First-principles data

Q: What does GGA-PBEsol give for C15 Pd2Sr?
A: The atomic volume is 19.6 Å³ per atom.
Experiment gives Pd2Sr (Fd-3m) a volume of 19.77 Å³/atom (diffraction).

Task: estimate the GGA-PBE result for ZnCu4Ir5 (P4/n, no. 85).
Answer: atomic volume 13.6 Å³ per atom

Task: estimate the r2SCAN+rVV10 result for Sn(SO4)Br2 (P-1).
Answer: atomic volume 21.0 Å³ per atom

Task: estimate the LDA result for face-centered cubic Rh.
Answer: atomic volume 13.3 Å³ per atom
Experiment gives it a volume of 13.75 Å³/atom (diffraction).

Q: What does GGA-PBEsol give for YRh2Ge2 (I4/mmm)?
A: The atomic volume is 17.1 Å³ per atom.
Measurements on it find a volume of 17.18 Å³/atom (diffraction).

Q: What does r2SCAN+rVV10 give for RuBaP (P4/nmm, no. 129)?
A: The atomic volume is 26.9 Å³ per atom.

Task: estimate the r2SCAN+rVV10 result for Cd2Ba2P2Te (R-3m, no. 166).
Answer: atomic volume 29.9 Å³ per atom

Q: What does r²SCAN give for LiSiBO4 (Pc)?
A: The atomic volume is 9.4 Å³ per atom.
Experiment gives LiSiBO4 (I-4) a volume of 9.29 Å³/atom (diffraction).

Q: What does r²SCAN give for NbRuLi2O6 (R3, no. 146)?
A: The atomic volume is 10.2 Å³ per atom.

Q: What does PET-OMat-S (machine-learned potential) give for PtS (P42/mmc, no. 131) (-1% biaxial strain in the (001) plane)?
A: The atomic volume is 18.8 Å³ per atom.
In the lab, unstrained PtS (P42/mmc) shows a volume of 18.36 Å³/atom (diffraction).

Q: What does r²SCAN give for Pb2MgTeO6 (R-3)?
A: The atomic volume is 12.8 Å³ per atom.
In experiments on Pb2MgTeO6 (Fm-3m), the volume is 12.79 Å³/atom (diffraction).

Task: estimate the GGA-PBE result for Ta (Im-3m, no. 229).
Answer: atomic volume 18.3 Å³ per atom
In experiments on Ta (Im-3m), the volume is 18.06 Å³/atom (diffraction).

Q: What does r²SCAN give for Hf2CP (R3m)?
A: The atomic volume is 19.4 Å³ per atom.

Task: estimate the GGA-PBE result for Mo2WRu (Fm-3m, no. 225).
Answer: atomic volume 15.5 Å³ per atom

Q: What does GGA-PBEsol give for AgNCO (R3m, no. 160)?
A: The atomic volume is 14.6 Å³ per atom.

Q: What does r²SCAN give for laurionite-type PbOHI?
A: The atomic volume is 22.1 Å³ per atom.
In experiments on it, the volume is 21.56 Å³/atom (diffraction).